Computed values

When ZrNiSi (Pnma, no. 62) is calculated with DFT (r2SCAN), the incompressibility is 172 GPa. When Ca6Te2S3Se (C2, no. 5) (keeping the Sr6Te2S3Se lattice) is calculated with DFT (r2SCAN), the calculated smallest direct gap is 2.933 eV. We ran DFT (r2SCAN) on CaReO4 (Pbcn, no. 60) and found that its volume is 13.5 Å^3/atom. We ran DFT (r2SCAN) on Nb3Ir4Zn (P4/mmm) and found that its incompressibility is 257 GPa. Experiment gives Xe (solid, Fm-3m) an exciton binding energy of 1 eV (single crystal, n=1 Frenkel exciton) and a refractive index of 1.49 (40 K). We ran HSE06+BSE on Xe (Fm-3m, no. 225) (relaxed from fcc) and found that its exciton binding energy (lowest direct state) is 1.586 eV, its energy of the lowest optically active exciton is 5.798 eV and its n(589 nm) with excitonic effects is 1.600. We ran DFT (r2SCAN) on Ag4AuAl (Cmmm, no. 65) and found that its ratio of absorption cross-section to particle volume for a small sphere suspended in water at wavelengths of 400 to 700 nm is 28 μm²/μm³ and its ratio of absorption cross-section to particle volume for a small sphere suspended in water at wavelengths of 700 to 1350 nm is 1.4 μm²/μm³. In the lab, unstrained Ag (P63/mmc) shows a volume of 18.04 Å³/atom (diffraction). We ran GFN1-xTB (tight binding) on 4H hexagonal Ag (+1% strain applied along the [11-20] axis) and found that its volume is 18.9 Å^3/atom. We ran r2SCAN+rVV10 on La6PSe5 (C2/m, no. 12) and found that its lanthanum 5d density of states at the Fermi energy per eV per lanthanum atom is 0.74, its lanthanum 4f density of states at the Fermi energy per eV per lanthanum atom is 0.16, its phosphorus 3p density of states at the Fermi energy per eV per phosphorus atom is 0.062 and its selenium 4p density of states at the Fermi energy per eV per selenium atom is 0.059. We ran DFT (r2SCAN) on La4Pt3Cu (Pmm2, no. 25) and found that its stiffness coefficient c11 is 104 GPa, its stiffness coefficient c12 is 59.9 GPa, its stiffness coefficient c13 is 64.8 GPa, its stiffness coefficient c22 is 99.4 GPa, its stiffness coefficient c23 is 75.1 GPa and its stiffness coefficient c33 is 91.7 GPa. We ran hybrid DFT (HSE06) on LaYPtZn (Amm2, no. 38) and found that its formation energy per atom is -0.81 eV/atom. We ran r2SCAN+rVV10 with HSE06 band edges on an ilmenite-type CaSnO3 (01-12)/hexagonal MoTe2 (0001) heterostructure, fit 2 and found that its valence band step from MoTe2 to CaSnO3 is -2.06 eV and its conduction band step from MoTe2 to CaSnO3 is 1.54 eV. We ran DFT (r2SCAN) on the (150) surface of TaB (Cmcm) and found that its surface energy γ is 3.68 J m-2. When Ti3Co2PtGe3 (R32, no. 155) is calculated with HSEsol, the net magnetization is 0.29 μB/atom. When a TiSi2-type RuAl2 (001)/cubic CdTe (111)B heterostructure, fit 2 is calculated with r2SCAN+rVV10 with HSE06 band edges, the valence band step from CdTe to RuAl2 is 1.21 eV and the conduction band step from CdTe to RuAl2 is 0.514 eV. We ran DFT (r2SCAN) on Fr2LiGaF6 (P-3m1, no. 164) and found that its EFG tensor eigenvalue Vzz for Fr is 9.99 ×10²¹ V/m², its Fr-site field-gradient asymmetry parameter is 0.00, its EFG tensor eigenvalue Vzz for Li is 0.105 ×10²¹ V/m², its Li-site field-gradient asymmetry parameter is 0.00, its size of the Li NMR quadrupolar coupling CQ is 0.102 MHz and its highest ν_NQR(Li) is 0.051 MHz. When a Sb_Pb center in MgPbBr4 (P2/m, no. 10) (1 out of 4) is calculated with r2SCAN+D3(BJ), the cell spin magnetic moment is 1 μB and the largest local magnetic moment (spin contribution) is 0.394 μB.